Calculated properties

| Crystal | Space group | experiment | Theory | Remark | Result |
|---|---|---|---|---|---|
| Ruddlesden-Popper Ba2SnO4 | - | a = 4.141, c = 13.283 Å (powder); Ba2SnO4 (I4/mmm): density = 6.4 g/cm³ (nanostructure, experimental, nanocrystalline powder, hydrostatic in toluene) | DFT-r2SCAN | - | ρ 6.597 g/cm³; mean nearest-neighbour distance 2.235 angstrom; a-axis length 4.159 angstrom; lattice constant c 13.31 angstrom; mean bond length between the Sn site and its 6 nearest neighbours 2.075 angstrom |
| alpha-V3S | - | - | DFT-r2SCAN | - | ρ 6.15 g/cm³; ΔE vs. competing phases 43 meV per atom; atomisation energy per atom 4.86 eV/atom; Fermi-level density of states 0.76 per eV per atom |
| orthorhombic CaZrO3 | - | density = 4.621 g/cm³ (perovskite type, X-ray cell volume) | DFT-r2SCAN | - | ρ 4.62 g/cm³; ΔE vs. competing phases -20 meV per atom; atomisation energy per atom 6.84 eV/atom |
| beryllium gold aluminum oxide (Be2AuAlO4) | P-3m1 | - | DFT-r2SCAN | - | ρ 7.09 g/cm³; atomisation energy per atom 5.75 eV/atom |
| intermetallic ZrTaV6 | Amm2 | - | DFT-r2SCAN | - | ρ 7.949 g/cm³; mean nearest-neighbour distance 2.583 angstrom; a-axis length 4.318 angstrom; lattice parameter b 6.300 angstrom; lattice constant c 8.874 angstrom; average V-site bond length (first coordination sphere) 2.830 angstrom |
| Ca2CoSi | P4/nmm | - | DFT-r2SCAN | - | ρ 2.83 g/cm³; ΔE vs. competing phases 58 meV per atom; atomisation energy per atom 3.74 eV/atom; Fermi-level density of states 0.55 per eV per atom |
| ScAsS3 | R3c | - | DFT-r2SCAN | - | ρ 2.967 g/cm³; mean nearest-neighbour distance 2.349 angstrom; a-axis length 6.657 angstrom; lattice constant c 18.91 angstrom; mean bond length between the As site and its 6 nearest neighbours 2.740 angstrom |
| melt-quenched amorphous Si0.69Mg0.23B0.08O1.6N0.08 | - | - | r2SCAN+rVV10 | a learned potential made the glass | mass density 2.45 g/cm³ |
| melt-quenched amorphous Se46Te28As26 | - | - | r2SCAN+rVV10 | a learned potential made the glass | mass density 4.86 g/cm³ |
| cesium mercury indium iodide (CsHgInI6) | P312 | - | DFT-r2SCAN | - | ρ 4.483 g/cm³; mean nearest-neighbour distance 3.055 angstrom; a-axis length 7.647 angstrom; lattice constant c 8.850 angstrom; mean bond length between the I site and its 2 nearest neighbours 2.987 angstrom |
| melt-quenched amorphous Al2O3–SiO2–Y2O3 (39.6 mol% Al2O3, 50.7 mol% SiO2, 9.7 mol% Y2O3) | - | - | r2SCAN+rVV10 | a learned potential made the glass | mass density 3.13 g/cm³ |
| ordered Hf0.2Zr0.8N | R-3m | - | DFT-r2SCAN | - | ρ 8.50 g/cm³; ΔE vs. competing phases 18 meV per atom; atomisation energy per atom 7.25 eV/atom; Fermi-level density of states 0.37 per eV per atom |
| Na3Dy4CuPd24O32 | R3 | - | DFT-r2SCAN | - | ρ 8.40 g/cm³; ΔE vs. competing phases 22 meV per atom |
| scandium zirconium oxide (Sc4Zr3O12) | P-1 | - | DFT-r2SCAN | - | ρ 4.81 g/cm³; ΔE vs. competing phases 20 meV per atom; atomisation energy per atom 7.32 eV/atom |
| amorphous Sb59Se27Te14 | - | - | r2SCAN+rVV10 | a learned potential made the glass | mass density 5.827 g/cm³; Young modulus 26.640 GPa; average coordination number Z 2.773; mean bond distance 2.810 angstrom; formation energy -0.035 eV/atom |
| Y2Co3 | Cmce | - | DFT-r2SCAN | - | ρ 6.56 g/cm³; atomisation energy per atom 4.60 eV/atom; Fermi-level density of states 0.577 per eV per atom |
| yttrium indium oxide (YIn3O6) | R-3 | - | DFT-r2SCAN | - | ρ 6.67 g/cm³; ΔE vs. competing phases 40 meV per atom; atomisation energy per atom 5.15 eV/atom |
| Mg3VO2N2 | R-3m | - | DFT-r2SCAN | - | ρ 4.15 g/cm³; ΔE vs. competing phases 19 meV per atom; atomisation energy per atom 5.21 eV/atom; Fermi-level density of states 0.09 per eV per atom |
| lithium barium yttrium telluride (LiBaYTe3) | Cmcm | - | DFT-r2SCAN | - | ρ 5.22 g/cm³; atomisation energy per atom 4.17 eV/atom |
| MnCo2Ir | I-4m2 | - | DFT-r2SCAN | - | ρ 12.26 g/cm³; ΔE vs. competing phases 173 meV per atom; atomisation energy per atom 5.01 eV/atom; Fermi-level density of states 0.71 per eV per atom |
| MnSn2SbS5 | Cmc21 | - | r2SCAN+rVV10 | - | ρ 4.48 g/cm³ |
| melt-quenched amorphous Ga2O3–In2O3–SnO2–HfO2 (20.4 mol% Ga2O3, 20.4 mol% In2O3, 39.4 mol% SnO2, 19.7 mol% HfO2) | - | - | r2SCAN+rVV10 | a learned potential made the glass | mass density 6.767 g/cm³; Young modulus 119.027 GPa; average number of nearest neighbors per cation 5.524; mean bond distance 2.058 angstrom; formation energy -2.114 eV/atom |
| lithium tin sulfide (Li2Sn2S3) | C2/m | - | DFT-r2SCAN | - | ρ 3.76 g/cm³; ΔE vs. competing phases 39 meV per atom; atomisation energy per atom 3.54 eV/atom |
| lutetium tin carbide (Lu3SnC) | Pm-3m | - | r2SCAN+rVV10 | - | ρ 10.43 g/cm³; ΔE vs. competing phases -134 meV per atom; atomisation energy per atom 5.79 eV/atom; Fermi-level density of states 0.40 per eV per atom |